- monoclinic Y6CS2 (space group #12): r2SCAN+rVV10 energy above the hull (EAH) 96 meV/atom, cohesive energy E_c 5.58 eV per atom, density ρ 4.51 g/cm3
- trigonal ZnS (space group #156), substitutional Si impurity at the S site (Si_S) (site 6 of 8), 1 out of 24: SOGGA theoretical largest eigenvalue gap in the neighborhood of the Fermi level 1.090 eV, theoretical electronic gap between occupied and empty levels 0.000 eV; vs measured: undoped ZnS (sphalerite, F-43m): band gap = 3.6 eV (at Γ)
- tetragonal ordered Mg0.8Cd0.2S (space group #119): a hybrid's calculation of manganese's light (HSE06 ΔSCF on r2SCAN+U's structure, scaled to measurement) emission energy E_em of Mn²⁺ 2.221 eV
- orthorhombic Zr2Zn3Ga (013) surface (space group #69): r²SCAN specific surface energy 1.82 J/m²
- rhombohedral CaNi3 (space group #166): r2SCAN+rVV10, for the best-conducting or the mean polarisation energy ħω_pl of the lowest plasma resonance (highest-conductivity or mean polarisation) 9.37 eV
- rhombohedral Ca2Pt3Sb (space group #166): r²SCAN N(E_F) 0.35 per eV per atom
- SnSb (space group I4mm): r2SCAN+rVV10 ρλ product along the least favorable axis 68.3 ×10⁻¹⁶ Ω m²
- triclinic C12H12Cl3N2Sb (space group #2): r2SCAN+rVV10 E_f -0.18 eV per atom
- orthorhombic Pt3Al5 (space group #65): GGA-PBEsol K_0 167 GPa
- triclinic C9H10N4S2 (space group #2), H vacancy (V_H), chemical potentials from equilibrium with the compound's decomposition products, position 2i, (x, y, z) = (0.13, 0.06, 0.0): r2SCAN+rVV10 with HSE06 band edges (remark: further charges may be stable) formation energy ΔE_f with the Fermi level at the center of the bandgap 1.13 eV
- tetragonal BaMgGe (100) surface (space group #129), top layer a half-occupied layer of BaMgGe, then BaMgGe: r²SCAN work function φ 2.47 eV
- tetragonal Cs2TlCuMn2Te4 (space group #134): r2SCAN+rVV10 largest atomic magnetic moment 4.42 μ_B, magnetisation μ_0M 0.00 T, ferromagnetic stabilization energy relative to the lowest competing magnetic order -56 meV per magnetic atom